formula	symmetry	case	observed	functional	remark	result
PbF2	Fm-3m	-	refractive index 1.818 (cubic, single crystal, at 400 nm)	r2SCANh	of the electrons alone, at long wavelengths	refractive index 1.75; birefringence 0.000
PbO	P4/nmm	-	refractive index 2.61 (litharge, average index), size of the birefringence 0.13 (litharge, at 671 nm, ordinary minus extraordinary index, Li light)	PBE0	of the electrons alone, at long wavelengths	refractive index 2.21; birefringence 0.0696
inverse spinel CuFe2O4	Imma	on the r2SCAN+D3 structure	-	DFT-HSE06	D3 may have made this false; on the structure from r²SCAN+D3, of the electrons alone, at long wavelengths	refractive index 2.34; birefringence 0.160
beta-CSi	-	at the r2SCAN+D4 geometry	refractive index 2.55 (300 K); CSi (6-layer polytype, P63mc): size of the birefringence 0.043 (at 589 nm, Thibault's sodium-light value)	DFT-r2SCAN	of the electrons alone, at long wavelengths	refractive index 2.55; birefringence 0.000
zinc-blende MgSe	F-43m, No. 216	-	MgSe (halite type, Fm-3m): refractive index 2.48 (at 589 nm)	r2SCAN and r2SCAN+rVV10	-	refractive index 2.059
Na6Cu3Ti2GeO12	C2/m	-	-	HSE06, on the structure from r2SCAN, of the electrons alone, at long wavelengths	-	refractive index 1.965; birefringence 0.400
double perovskite Ca₂InNbO₆	-	-	-	DFT-PBE	of the electrons alone, at long wavelengths	refractive index 2.19; birefringence 0.0311
cubic KO₃Ta	-	structure relaxed with r2SCAN+rVV10	refractive index 2.24 (cubic perovskite, single crystal, paraelectric phase)	DFT-r2SCAN	of the electrons alone, at long wavelengths	refractive index 2.21; birefringence 0.000